DFT results

formula, space group, method, bulk modulus in the Reuss approximation at room temperature from the r2SCAN meta-GGA [GPa], lab value
zircon-type NbBO4, -, "r²SCAN, Reuss's bound at 300 K", 262.0, -
normal spinel Mg2TiO4, "Fd-3m, no. 227", "r²SCAN, Reuss's bound at 300 K", 160.1, "bulk modulus 152 GPa (cubic inverse spinel, ultrasonic measurements)"
Ti3InC2 MAX phase, -, "r²SCAN, Reuss's bound at 300 K", 153.2, -
hexagonal Pd2Ge, "P-62m, no. 189", "r²SCAN, Reuss's bound at 300 K", 154.3, -